Calculated properties

crystal; symmetry; functional; remark; linear CTE α_avg (300 K) [×10⁻⁶ K⁻¹]; heat-capacity-weighted average of the mode Grüneisen parameters at room temperature; CP(T = 300 K) [J/(mol K)]; S_298.15 [J/(mol K)]; lab value
Ti; Fm-3m; DFT (PBEsol); -; 8.199; 1.137; 25.05; 34.56; "Ti (P63/mmc): linear thermal expansion coefficient = 8.35 10⁻⁶/K (293 to 373 K); Ti (hcp, P63/mmc): Grüneisen parameter = 1.2 (293 K); Ti (phase not stated): heat capacity = 25 J/(mol K) (293 K, labelled c_v in source); Ti (α, P63/mmc): standard entropy = 7.24 cal/(mol K) (298 K)"
zinc-blende BeS; F-43m, cubic; DFT (PBE); -; 6.366; 0.850; 36.64; 30.44; heat capacity = 34 J/(mol K) (298 K), standard entropy = 34 J/(mol K) (298 K)
Rb2IBr; P4/mmm; DFT (PBE); -; 48.91; 1.788; 106.92; 237.52; -
bcc K; -; DFT (PBEsol); doubtful; 61.92; 1.171; 26.99; 62.07; linear thermal expansion coefficient = 83 10⁻⁶/K (295 K), Grüneisen parameter = 1.34 (bcc), heat capacity = 29 J/(mol K) (273 K), standard entropy = 64.7 J/(mol K) (298 K)
rock-salt ScN; -; DFT (PBE); -; 8.428; 1.826; 38.74; 31.16; linear thermal expansion coefficient = 8.1 10⁻⁶/K (Debye-Scherrer X-ray diffraction), heat capacity = 37.1 J/(mol K) (298.15 K), standard entropy = 29.7 J/(mol K) (298.15 K)
face-centered cubic Zr; -; DFT (PBEsol); -; 7.057; 1.091; 25.46; 43.21; "Zr (P63/mmc): Grüneisen parameter = 0.771, heat capacity = 25.4 J/(mol K) (298.15 K, evaluated compilation), standard entropy = 9.2 cal/(mol K) (298 K); Zr (hcp, P63/mmc): linear thermal expansion coefficient = 5.78 10⁻⁶/K"
VNb3; Fm-3m, cubic; DFT (PBEsol); -; 7.648; 1.679; 100.12; 137.60; -
rock-salt NaCl; Fm-3m; DFT (PBEsol); -; 38.09; 1.642; 50.52; 72.10; linear thermal expansion coefficient = 40 10⁻⁶/K (300 K), Grüneisen parameter = 1.63 (298 K, thermal expansion), heat capacity = 50.8 J/(mol K) (293 K), standard entropy = 72.13 J/(mol K) (halite, 298 K)